DFT results

formula & space group & system & method & volume [Å³ per atom] & measured \\
\hline
C$_{5}$HfNbTa$_{2}$Zr & Imm2 & +3% biaxial strain in the (001) plane & DFT (PBEsol) & 12 & - \\
CoHfRuZn & F-43m & - & DFT-LDA & 14 & - \\
Ag$_{2}$I$_{6}$InY & R3 & - & r2SCAN+rVV10+SOC & 37 & - \\
BeO$_{4}$Zn$_{3}$ & I-42m & at 5 GPa & DFT (PBEsol) & 10 & - \\
ZnSe & R3m & -1% biaxial strain in the (0001) plane & r2SCAN meta-GGA & 22 & unstrained ZnSe (F-43m): volume 22.76 Å³/atom (diffraction) \\
As$_{2}$LaRhRu & I-4m2 & - & PET-MAD-S 1.6 (machine-learned potential) & 19 & - \\
K$_{2}$O$_{5}$V$_{2}$ & C2/m & - & r2SCAN+U & 15 & - \\
Li$_{3}$NbS$_{2}$Se$_{2}$ & Cmm2 & - & DFT (PBEsol) & 29 & - \\